## Heusler Co2FeGe [Fm-3m]
DFT-PBEsol results
average volume per atom: 11.3 Å^3/atom

## MgZrIrCu [F-43m]
DFT (r2SCAN) results
interband imaginary permittivity ε″ at 3 eV: 19
interband imaginary permittivity ε″ at 5 eV: 14

## Cr2Ni9Ir [P-1]
DFT (r2SCAN) results
resistivity–mean free path product along the worst axis: 16.4 ×10⁻¹⁶ Ω m²
spin polarisation of the current: 9 %

## RbLiHg2Br6 [P1]
r2SCAN+rVV10 results
average volume per atom: 32.7 Å^3/atom

## indium vanadate [I4_1/a]
DFT-PBEsol results
average volume per atom: 10.9 Å^3/atom
measured: InVO4 (Cmcm): volume 13.53 Å³/atom (diffraction)

## Ni7Cu3 [C2/m]
DFT (r2SCAN) results
shortest interatomic distance: 2.452 Å

## ScHfIr4Si2 [Amm2]
DFT (r2SCAN) results
reflectivity (450 nm): 49 %
reflectivity (550 nm): 49 %
reflectivity (633 nm): 44 %
reflectivity (650 nm): 43 %

## Ta2Nb3Mo [Cmmm]
DFT (r2SCAN) results
V_zz at the Mo nucleus: -1.21 ×10²¹ V/m²
η_Q(Mo): 0.44
Mo quadrupolar coupling constant C_Q (absolute value): 0.641 MHz
max. NQR freq. (Mo): 0.186 MHz

## Ni5O4(AsO4)2 [C2]
r2SCAN+U results
Ni 3d orbital occupancy per atom: 8.1
Ni 3d-band center vs. VBM (occupied states): -3.61 eV
As 4s orbital occupancy per atom: 0.5
As 4s-band center vs. VBM (occupied states): -10.07 eV
As 4p orbital occupancy per atom: 1.2
As 4p-band center vs. VBM (occupied states): -6.12 eV

## LiTlZnTe2 [C2/m]
r2SCAN+rVV10 results
Tl 6s orbital occupancy per atom: 1.9
Tl 6s-band center vs. VBM (occupied states): -4.81 eV
Tl 6p orbital occupancy per atom: 1.1
Zn 3d orbital occupancy per atom: 10
Zn 3d-band center vs. VBM (occupied states): -6.85 eV
Te 5s orbital occupancy per atom: 1.8

## cubic BaO(100) on cubic BaTe(100)
r2SCAN+rVV10 with HSE06 band edges results
valence band lineup (BaO measured from BaTe): -0.885 eV
conduction band lineup (BaO measured from BaTe): 0.298 eV

## AgZn2GaSe4 [I-42m], (0 0 1) facet
r2SCAN+rVV10 results
γ_surf: 0.60 J m⁻²

## MgTaZn2 [Fm-3m]
TPSS results
average volume per atom: 15.9 Å^3/atom

## HfSn2S6, Ga substituting for Sn in a sheet, 1 in 8
r2SCAN+rVV10 results
calculated largest spacing between adjacent energy levels near the Fermi level: 1.375 eV
calculated energy gap between occupied and unoccupied states: 0.000 eV

## InAu2Bi [Pm], under 2 GPa
DFT-PBEsol results
average volume per atom: 21.9 Å^3/atom

## Sc6WO12 [R-3], in the unit cell of Ti6WO12
HISS results
calculated min. direct gap: 5.738 eV

## Li2MnGeSe4 [Pc]
DFT (r2SCAN) results
Ge quadrupolar coupling constant C_Q (absolute value): 2.83 MHz
max. NQR freq. (Ge): 0.470 MHz

## Mg2CdZnTe4 [P-4m2], +3% (110) biaxial strain
DFT-PBEsol results
remark: doubtful
average high-frequency dielectric constant: 7.258
direction-averaged n(0): 2.694

## YCuZn [C2/m]
DFT (r2SCAN) results
elastic shear modulus: 26.0 GPa
elastic modulus (E): 70.7 GPa
Poisson coefficient: 0.36
calculated density: 6.51 g/cc
bulk modulus: 81.7 GPa
universal anisotropy: 1.9

## cubic Rh(100)/rhombohedral KLaO2(10-14) junction
r2SCAN+rVV10 results
shortest interatomic distance across the interface: 2.09 Å
dipole-induced potential shift at the interface: 3.15 eV

## Ca3Co4Ga4 [I-43m]
DFT (r2SCAN) results
Co quadrupolar coupling constant C_Q (absolute value): 16.9 MHz
max. NQR freq. (Co): 3.57 MHz
V_zz at the Ga nucleus: -10.6 ×10²¹ V/m²
η_Q(Ga): 0.03
Ga quadrupolar coupling constant C_Q (absolute value): 43.7 MHz
max. NQR freq. (Ga): 21.8 MHz

## MoWGe4 [F222]
SCAN+rVV10 results
remark: doubtful: it includes the strain energy of another functional's geometry
formation enthalpy: 0.05 eV per atom

## La3Al11 [Immm]
DFT (r2SCAN) results
unscreened plasma frequency: 3.45 eV
v_F,rms: 5.94 ×10⁵ m/s
ρλ: 26.6 ×10⁻¹⁶ Ω m²
lowest Drude plasma frequency: 3.27 eV
maximum plasma frequency: 3.67 eV
resistivity–mean free path product along the best axis: 25.6 ×10⁻¹⁶ Ω m²

## KInGa2Cl8 [P-3m1]
r2SCAN+rVV10 results
energy spacing of the two uppermost valence bands: 1.13 eV

## amorphous Zr2Al2O7, W on Zr's site
hybrid DFT (HSE06) results
remark: this method missed its lab check; a learned potential made the glass
trap level σ over sites (vertical transition +2 → +1, energies from E_v): 0.07 eV
trap level σ over sites (vertical transition +1 → +2, energies from E_v): 0.23 eV
trap level σ over sites (vertical transition +1 → 0, energies from E_v): 0.25 eV
trap level σ over sites (vertical transition 0 → +1, energies from E_v): 0.35 eV
trap level σ over sites (vertical transition -1 → 0, energies from E_v): 0.47 eV

## BaIrSnGe [P4/nmm]
DFT (r2SCAN) results
shortest Ir–Ge distance: 2.46 Å
minimum Sn–Sn interatomic distance: 2.98 Å
shortest Ba–Ge distance: 3.42 Å

## ScZr8, (10-10) thin film, thickness ≈ 7 Å, indexed as {11-20} in the underlying hexagonal cell, Hf substituted for the outermost Zr
mBEEF results
mean density of states in a window of roughly ±0.2 eV centred on E_F: 1.715 states/eV per atom

## Na2GaAlSe4 [I-4]
r2SCAN+rVV10 results
Al quadrupolar coupling constant C_Q (absolute value): 5.12 MHz
max. NQR freq. (Al): 1.53 MHz
V_zz at the Se nucleus: 18.7 ×10²¹ V/m²
η_Q(Se): 0.85

## V4AuGaC2 [P-6m2]
DFT (r2SCAN) results
N(E_F): 0.47 per eV per atom

## FeSb2F8 [P-1]
r2SCAN+U+rVV10 results
K/μ: 2.51
longitudinal sound velocity: 3.42 km/s
v_t: 1.75 km/s
average elastic wave velocity v_m: 1.96 km/s
Θ_D: 240 K
minimum lattice thermal conductivity: 0.65 W m-1 K-1

## FeV4O12 [P1]
r2SCAN+U results
second-order elastic constant C45: 3.4 GPa
second-order elastic constant C46: -2.1 GPa
second-order elastic constant C56: 0.7 GPa

## C54-titanium disilicide, -2.4% (001) biaxial strain
MS-PBEl results
calculated E_g: 0.00 eV
measured: unstrained TiSi2 (face-centred orthorhombic, Fddd): band gap 0 eV (a metal, no gap)